When rhombohedral Al3NiHf2 [R-3m] is calculated with DFT-r2SCAN, the bulk modulus is 140 GPa.
When holes in Ge7Si9 [P1] is calculated with r2SCAN + spin-orbit coupling (remark: The undoped crystal's own electrons and holes change the coefficient by 10 μV/K or more up to 10¹⁹ per cm³ at 900 K, and the second set's often at heavier doping and lower temperature too. Those values hang on the gap, and on giving electrons and holes the same relaxation time. r2SCAN usually makes a gap too narrow. HSE06 gives these bands a gap of 1.00 eV), the Seebeck coefficient at 600 K (doping 1e+18 per cm³) is 554 μV/K, the Seebeck coefficient at 600 K (doping 1e+19 per cm³) is 368 μV/K, the Seebeck coefficient at 600 K (doping 1e+20 per cm³) is 190 μV/K and the Seebeck coefficient at 600 K (doping 1e+21 per cm³) is 57 μV/K.
We ran DFT-r2SCAN on cubic PtMoVTi [F-43m] and found that its interband ε2 (3 eV) is 27 and its interband ε2 (5 eV) is 9.5.
When tetragonal InCoSc2 [P4/mmm] is calculated with DFT-r2SCAN, the states at the Fermi level is 0.44 per eV per atom.
When TiWN2 [P63/mmc] is calculated with DFT-r2SCAN, the volume is 9.8 Å³ per atom.
When orthorhombic Pt3Pd3Ge2 [Pmmm] is calculated with DFT-r2SCAN, the absorption of a small sphere in water (400 to 700 nm) is 7.9 μm²/μm³ and the absorption of a small sphere in water (700 to 1350 nm) is 2.1 μm²/μm³.
When rhombohedral HgCd3MgS5 [R3m] is calculated with DFT-PBEsol, the formation energy is -0.71 eV per atom.
We ran PET-OMat-S (machine-learned potential) on orthorhombic PtMn5 [Cmmm] (remark: without LO-TO splitting) and found that its highest zone-center phonon is 235 cm⁻¹.
When trigonal Zr5O2N4I4 [P-3m1] is calculated with r2SCAN+rVV10, the shear modulus is 28 GPa and the Young's modulus is 73 GPa.
When defect chalcopyrite HgAl2Se4 [I-4] (at 300 K) is calculated with DFT-r2SCAN, the lattice thermal conductivity is 2.1 W/(m K), the isotopically pure lattice thermal conductivity is 2.1 W/(m K), the lattice thermal conductivity in 100 nm grains is 1.1 W/(m K), the lattice thermal diffusivity is 1.4 mm²/s, the isochoric heat capacity is 1.46 MJ/(m³ K) and the heat capacity weighted anharmonic linewidth percent of frequency is 2.1.
When rhombohedral beta-CuCNS (-1% uniaxial strain along [11-20]) is calculated with DFT-r2SCAN, the lattice constant a is 3.794 Å, the lattice constant c is 16.39 Å, the density is 2.989 g/cm³, the mean distance to the nearest neighbour is 1.468 Å, the shortest distance from S to its first shell of neighbours is 1.661 Å and the longest distance from S to its first shell of neighbours is 1.661 Å. In the lab, unstrained CuCNS (3-layer polytype, R3m) shows a = 3.857, c = 16.449 Å (powder X-ray diffraction). In the lab, unstrained CuCNS (phase not stated) shows a density of 2.85 g/cm³ (288 to 298 K).
When tetragonal BaTe3 (barium tritelluride) [P-421m] (temperature: 600, bands: hse06, carriers: holes, doping: 19) is calculated with strained cells' levels (r2SCAN, without spin-orbit coupling), the holes' deformation potential is 1.7 eV.
When tetragonal IrRh3Sr2Sb4 [P-4m2] is calculated with DFT-r2SCAN, the nearest neighbours (Rh–Sb) is 2.63 Å, the nearest neighbours (Ir–Sb) is 2.66 Å and the nearest neighbours (Sr–Sb) is 3.47 Å.
When tetragonal Fe2Sm2O3Se2 [I4/mmm] is calculated with DFT-HSE06 (remark: doubtful), the calculated band gap is 0.84 eV.
We ran SevenNet-0 (machine-learned potential) on Ca2Ni3CuSi2 [P3m1] and found that its formation energy is -0.50 eV per atom.
When monoclinic BaTe2 (barium ditelluride) [C2/c] is calculated with r2SCAN+rVV10, the hole mass (at 2° from a) is 0.61 m_e, the hole mass (along b) is 1.6 m_e and the hole mass (at 2° from the normal to the ab plane) is 4.3 m_e.
When monoclinic (H3O)2SnCl6·8H2O [P21/c] is calculated with r2SCAN+rVV10, the electrons per atom (filled shells, Sn 5s) is 1.0, the band centre from the valence band top (filled shells, Sn 5s) is -7.63 eV, the electrons per atom (filled shells, Sn 5p) is 1.1, the band centre from the valence band top (filled shells, Sn 5p) is -2.90 eV, the electrons per atom (filled shells, O 2p) is 5.0 and the band centre from the valence band top (filled shells, O 2p) is -3.87 eV.
When orthorhombic MoTiB3 [Cmcm] is calculated with DFT-r2SCAN, the mean Bader charge (Ti) is 1.54 e, the mean Bader charge (Mo) is 0.72 e and the mean Bader charge (B) is -0.75 e.
We ran DFT-HSE06 on CaSnVO5 [C2/c] and found that its calculated least direct gap is 2.92 eV and its calculated band gap with spin-orbit coupling is 2.84 eV.
When cubic AlAuNb6 [Pm-3] is calculated with DFT-r2SCAN, the reflectance (450 nm) is 59 %, the reflectance (550 nm) is 62 %, the reflectance (633 nm) is 66 % and the reflectance (650 nm) is 67 %.
When MgNiPt2 [I4/mmm] is calculated with r2SCAN + spin-orbit coupling, the spin magnetisation is 0.28 T.
When the (100) facet of monoclinic BiZnSr2N [P21/m] (terminated by N over 2 Sr) is calculated with r2SCAN+rVV10, the outer atoms move out from slab middle (N) is -0.11 Å.
We ran DFT-HSE06 on tetragonal NiCuW2 [P4/mmm] and found that its lowest optical phonon at the zone centre (negative if imaginary) is 107.2 cm⁻¹.
We ran DFT-HSE06 on the V_P defect in monoclinic Zn2Si2As3P [C2] and found that its transition level above valence band (+1/0) is 0.74 eV, its transition level below conduction band (+1/0) is 1.05 eV, its transition level above valence band (0/-1) is 0.75 eV, its transition level below conduction band (0/-1) is 1.04 eV, its transition level above valence band (-1/-2) is 1.65 eV and its transition level below conduction band (-1/-2) is 0.14 eV.